Calculated properties

Formula & Symmetry & Case & measured & Method & Remark & Result \\
\hline
BaCdP$_{4}$O$_{12}$ & P2$_{1}$/c & - & - & r2SCAN meta-GGA & - & field gradient Vzz (Ba) -8.80 ×10²¹ V/m²; field gradient's asymmetry (Ba) 0.92; quadrupole coupling size (Ba) 50.2 MHz; highest NQR line (Ba) 28.5 MHz; field gradient Vzz (Cd) -4.98 ×10²¹ V/m²; field gradient's asymmetry (Cd) 0.65 \\
Ba$_{4}$Y$_{2}$Cu$_{6}$O$_{13}$ (YBCO6.5) & Pmmm & - & - & r2SCAN meta-GGA & - & formation energy -2.09 eV/atom \\
Sr8Ir2In & C2/m & - & - & r2SCAN meta-GGA & - & site moments (In) 0.06 μB \\
sodium gallium neptunium oxide (NaGaNpO$_{5}$) & C2/c & - & - & r2SCAN shifted to the HSE06 gap & - & onset of direct absorption at 1 per μm 4.38 eV; theoretical onset above band gap 0.72 eV; onset of direct absorption at 10 per μm 4.57 eV; direct absorption at 589 nm 0.00 per μm; efficiency of an ideal solar cell 0.5 μm thick by direct absorption 0.0 % \\
tin vanadium oxide (SnV$_{4}$O$_{12}$) & C2 & - & - & r2SCAN meta-GGA & signs depend on the cell's orientation & Pockels coefficient (r41) -0.42 pm/V; Pockels coefficient (r52) -0.18 pm/V \\
Zr$_{2}$S$_{2}$SeTe & P3m1 & - & - & rVV10 & - & density of states within about 0.2 eV of the Fermi level 0.280 states/eV per atom; shear modulus (Hill average) 20.29 GPa; Young's modulus (Hill average) 50.70 GPa; elastic constant C11 95.20 GPa; elastic constant C12 19.96 GPa; elastic constant C13 13.08 GPa \\
CaMnTeO$_{6}$ & P312 & - & - & r2SCAN+U & - & mean Bader charge (Ca) 1.69 e; mean Bader charge (Mn) 2.02 e; mean Bader charge (Te) 3.43 e; mean Bader charge (O) -1.19 e \\
Ca$_{3}$SiO & Imma & La$_{\mathrm{Ca}}$ center, lattice site 4e (0, 0.25, 0.04), growth environment where the defect forms most readily & - & r2SCAN with HSE06 band edges & - & formation energy with Fermi level at valence band top (charge +1) 0.15 eV; formation energy with Fermi level at valence band top (charge 0) 0.73 eV \\
Mo5GeB2 & I4/mcm & - & - & r2SCAN meta-GGA & - & absorption of a small sphere in water (400 to 700 nm) 16 μm²/μm³; absorption of a small sphere in water (700 to 1350 nm) 3.7 μm²/μm³ \\
RuPt$_{2}$CuAl$_{2}$ intermetallic & P$\bar{4}$m2 & - & - & optB86b-vdW & - & density of states within about 0.2 eV of the Fermi level 0.699 states/eV per atom \\
chromium titanium niobium nitride (CrTi$_{2}$NbN$_{4}$) & R3m & - & - & r2SCAN meta-GGA & - & density of states within about 0.2 eV of the Fermi level 0.379 states/eV per atom; spin polarisation near the Fermi level 2.45 %; largest spin moment on one atom 2.675 μB \\
Sr$_{3}$Zn intermetallic & P4/mmm & (001) biaxial strain, ε = +1% & - & DFT-LDA & - & density of states within about 0.2 eV of the Fermi level 0.743 states/eV per atom; mean Fermi velocity 4.083 10⁵ m/s; energy relative to the unstrained cell 0.769 meV/atom; mean in-plane stress, positive in tension 0.432 GPa \\
lanthanum cobalt antimonide (La$_{12}$Co$_{6}$Sb) & Im$\bar{3}$ & - & - & r2SCAN meta-GGA & - & magnetic moment 0.03 μB/atom \\
TaMoSi$_{3}$C$_{5}$ & R3m & - & - & SevenNet-l3i5 (machine-learned potential) & without LO-TO splitting & highest zone-center phonon 832 cm-1 \\
HfO2 & Pca21 & Si on Hf's site next to interstitial O & - & HSE06 hybrid DFT & some electrons of Si_Hf–O_i(-4) may be the host's own & binding energy (positive if they attract) (Fermi level at the conduction band's bottom) 0.29 eV \\
calcium zinc silicide (CaZnSi) & P6$_{3}$/mmc & - & - & vdW-DF3-opt1 & - & density of states within about 0.2 eV of the Fermi level 0.249 states/eV per atom \\
FrAtBr2 & R-3m & - & - & r2SCAN shifted to the HSE06 gap+SOC & - & theoretical onset above band gap 0.39 eV; onset of direct absorption at 10 per μm 4.09 eV; direct absorption at 589 nm 0.00 per μm; efficiency of an ideal solar cell 0.5 μm thick by direct absorption 8.1 % \\
NdMo6S8 & R-3 & - & - & r2SCAN meta-GGA & - & elastic constant (C11) 131 GPa; elastic constant (C12) 52.1 GPa; elastic constant (C13) 63.7 GPa; elastic constant (C33) 247 GPa; elastic constant (C44) 53.8 GPa; elastic constant (C14) 12.4 GPa \\
amorphous Ge22Se78 & - & - & - & a learned potential & - & density 3.934 g/cm³; number density 30.54 atoms/nm³; mean coordination 2.442 \\
rock-salt BaSe & Fm-3m & - & smallest direct gap 3.66 eV (NaCl type, single crystal, 2 K, direct gap at X point), density 5.02 g/cm³ (B1) & HSE06 hybrid DFT & - & theoretical least direct gap 3.07 eV; density 4.91 g/cm³; energy above competing phases -325 meV/atom \\
Zn$_{2}$TeSe & I$\bar{4}$2d & - & - & r2SCAN+rVV10 and r2SCAN & - & electron Frohlich coupling 0.290; electron polaron binding 8.3 meV; electron polaron mass 0.12 m_e; hole Frohlich coupling 0.585; hole polaron binding 17 meV; mean longitudinal polar phonon 28 meV \\
LaSi (lanthanum monosilicide) & Cmcm & - & LaSi (Pnma): volume 25.16 Å³/atom (diffraction) & r2SCAN meta-GGA & - & volume 25.8 Å³/atom \\
ScYO2 & R-3m & - & - & DFT (PBEsol) & - & formation energy -2.89 eV/atom \\
yttrium ruthenium platinum carbide (Y$_{2}$RuPtC) & P4/mmm & - & - & r2SCAN meta-GGA & - & reflectance (450 nm) 38 %; reflectance (550 nm) 42 %; reflectance (633 nm) 51 %; reflectance (650 nm) 53 % \\
yttrium cobalt silicide (Y$_{2}$Co$_{12}$Si$_{7}$) & P$\bar{6}$ & - & - & r2SCAN meta-GGA & - & elastic constant (C11) 287 GPa; elastic constant (C12) 149 GPa; elastic constant (C13) 121 GPa; elastic constant (C33) 261 GPa; elastic constant (C44) 114 GPa \\
hafnium zirconium manganese antimonide (Hf$_{3}$Zr$_{3}$MnSb$_{2}$) & P$\bar{6}$2m & - & - & r2SCAN+SOC & - & orbital moments (spins along c, Zr) 0.001 μB; orbital moments (spins along [210], Mn) -0.049 μB \\
C$_{12}$H$_{12}$N$_{2}$O$_{3}$ & P$\bar{1}$ & - & - & r2SCAN+rVV10 & - & energy above hull 295 meV/atom; cohesive energy 4.92 eV/atom; density 1.50 g/cm³ \\
MgCN$_{2}$ (magnesium cyanamide) & R$\bar{3}$m & uniaxial [0001] strain of -0.5% & - & G0W0+BSE & - & binding energy of the lowest direct exciton 1.371 eV; refractive index at 589 nm with excitons 1.823 \\
Cd3S2Se & R3m & - & - & r2SCAN meta-GGA & without LO-TO splitting & highest zone-center phonon 292 cm-1 \\
strontium palladium oxide (SrPdO$_{2}$) & Cmcm & - & - & r2SCAN meta-GGA & - & electron mass (along c) 0.70 m_e; electron mass (along a) 0.94 m_e; electron mass (along b) 14 m_e \\
thallium copper fluoride (TlCu$_{2}$F$_{4}$) & C2/c & - & - & r2SCAN+U & - & field gradient Vzz (Tl) 4.97 ×10²¹ V/m²; field gradient's asymmetry (Tl) 0.37 \\
Nb6FeAl2 & P-62m & - & - & r2SCAN meta-GGA & - & interband ε2 (3 eV) 21; interband ε2 (5 eV) 12 \\